Compound, Space group, System, Functional, Remark, Result, observed
Fe7Ir, I4/mmm, -, DFT (r2SCAN), -, net spin moment 2.5 Bohr magnetons per atom, -
Ag2ZnSiTe4, I-4, -, r²SCAN+rVV10, -, shear elastic modulus 17 GPa; E-modulus 46 GPa, -
Rb3LaF7, Cm, -, hybrid DFT (HSE06), -, calculated band-gap energy 0.0 eV, -
Sc2SbTe, R-3m, "(11-20) surface plane, 6.2 Å slab", DFT-LDA, -, electronic DOS in a window of about ±0.2 eV centered on the Fermi energy 0.614 states/eV per atom, -
BaMoN2, P4/nmm, without spin polarization, DFT (r2SCAN), -, density 6.60 g cm⁻³; cohesive energy of the solid 4.94 eV per atom; density of states at the Fermi level 0.958 per eV per atom, -
ordered Mg0.5Hg0.25Zn0.25S, R3m, -, DFT (PBEsol), -, bulk elastic modulus 62 GPa, -
CaSeO3, Pnma, at 300 K, DFT (r2SCAN), -, intragrain lattice thermal conductivity along a for a grain size of 100 nm 3.4 W/(m·K); b-axis lattice thermal conductivity of a single 100 nm grain 4.2 W/(m·K); lattice contribution to the thermal conductivity along c within one grain of size 100 nm 3.9 W/(m·K), -
ZnIBr2, P1, -, r²SCAN+rVV10, -, energy above the convex hull 34 meV atom⁻¹; cohesive energy of the solid 2.25 eV per atom; density 4.44 g cm⁻³; ΔEf with SOC -0.721 eV per atom, -
"non-crystalline Nb2O5-ZrO2 (33.3 mol% Nb2O5, balance ZrO2)", -, -, r²SCAN+rVV10, a learned potential made the glass; this method failed its lab check; its conductivities tend to be low, thermal conductivity at 600 K from Allen-Feldman theory 1.04 W/(m·K), -
K6Ti2OS6, P2_1/c, -, r²SCAN+rVV10, -, energy above the convex hull 0.0 meV atom⁻¹; cohesive energy of the solid 4.20 eV per atom; density 2.12 g cm⁻³, -
Ca2AlTiSi2O9F, P1, -, DFT (r2SCAN), -, electron Fröhlich coupling constant 8.65; average energy of the polar longitudinal-optic modes 71 meV, -
Na3Ga2RhO6, C2/m, -, r²SCAN with spin–orbit coupling, -, magnitude of the valence-band spin splitting 0.00 meV; linear-in-k valence-band spin-splitting parameter 0.00 eV Å; energy separation of the spin-split conduction bands 0.00 meV; conduction-band spin-splitting coefficient α 0.00 eV Å, -
wurtzite gallium phosphide, P6_3mc, -, PET-OMAD-S (machine-learned potential), -, cell volume per atom 20 Å³ per atom, GaP (F-43m): volume = 20.24 Å³/atom (diffraction)
Ga2InAsSb2, Imm2, -, N12, -, Debye temperature from elastic constants 251.2 K, -
Rh4Ni5, I4/mmm, -, DFT (r2SCAN), -, electronic DOS in a window of about ±0.2 eV centered on the Fermi energy 0.936 states/eV per atom; spin polarisation in the vicinity of the Fermi level -28.28 %; largest atomic spin magnetic moment 0.912 μB, -
MgNi2O4, Cm, -, r²SCAN+U, -, Curie point 63 K; mean-field ordering temperature 100 K; paramagnetic Curie–Weiss temperature -49 K; magnon bandwidth 70 meV, -
ZrMoO5, C2/c, "(001) surface plane, outermost layer half a plane of Zr, subsurface O", DFT (r2SCAN), -, specific surface energy 0.6 J m⁻², -
Pt, Fm-3m, -, revPBE+D3, -, modulus of elasticity in shear (isotropic) 69.5 GPa; Young's modulus (isotropic average) 193 GPa; isotropic transverse contraction ratio 0.389; single-crystal elastic constant C11 361 GPa; single-crystal elastic constant C12 254 GPa; single-crystal elastic constant C13 254 GPa, "shear modulus = 62 GPa, Young's modulus = 170 GPa (fcc, 293 K), Poisson's ratio = 0.38 (fcc, commercial purity), C11 = 346.7 GPa (fcc, 298 K), C12 = 250.7 GPa (cubic, single crystal)"
orthorhombic bismuth triborate, -, -, DFT (r2SCAN), -, dNN(B–O) 1.42 Å; dNN(Bi–O) 2.29 Å, -
NaCeMgCl6, P-31c, -, r²SCAN+U, -, cell volume per atom 27 Å³ per atom, -
Zr3Fe2Ir, P4/mmm, -, DFT (r2SCAN), -, saturation magnetization 0.14 T; spin polarization at the Fermi level 5 %, -
monolayer antimonene/Nb2CS2 interface, -, -, r²SCAN+rVV10, -, unrelaxed separation energy per unit area 0.302 J m⁻²; interfacial spacing 3.26 Å; contact work function 5.95 eV; shift of the vacuum level caused by the 2D overlayer -0.903 eV, -
SrPdAgSn2, I-4m2, -, DFT (r2SCAN), -, reflectance trough wavelength 520 nm; reflectivity at the dip 38 %, -
U2Fe3Si, P6_3/mmc, -, hybrid DFT (HSE06), "doubtful: a missing or small moment may come from starting with too little spin, or none", electronic DOS in a window of about ±0.4 eV centered on the Fermi energy 0.694 states/eV per atom, -
LaAu2CdGa2, P-3m1, -, DFT (r2SCAN), -, electronic DOS in a window of about ±0.2 eV centered on the Fermi energy 0.469 states/eV per atom, -
Fr3UBr6, P2_1/c, -, r²SCAN+U, -, valence band edge splitting ΔEv between spin channels 2.53 eV; conduction band edge splitting ΔEc between spin channels 0.05 eV, -
YRhZn, P-62m, "(10-10) surface plane, 6.1 Å slab", DFT (r2SCAN), -, electronic DOS in a window of about ±0.2 eV centered on the Fermi energy 0.513 states/eV per atom, -
Sr3MgSe2S2, P4mm, 2/2 SL, DFT (PBEsol), -, cell volume per atom 26 Å³ per atom, -
TlGd(SeO4)2, P-3m1, -, hybrid DFT (HSE06), -, calculated Eg^dir 5.90 eV; calculated electronic band gap Eg with SOC included 5.47 eV, -
Li6Zr2O7, C2/c, -, DFT (r2SCAN), -, hole effective mass along b 1.2 m0; hole mass along an axis tilted 2° from [10−1] 2.6 m0; hole mass along an axis tilted 4° from [101] 8.9 m0, -
amorphous SrTiO3, -, "holes trapped by the film itself, mean over sites", DFT (r2SCAN), the same calculation in HSE06 failed its lab check; a learned potential made the glass, E(+/2+) - E_VBM 0.67 eV; E(0/+) - E_VBM 0.26 eV; E(0/2+) - E_VBM 0.47 eV, -
K2PbTeO6, R3, -, DFT (r2SCAN), -, ΔE(VB1–VB2) 0.00 eV, -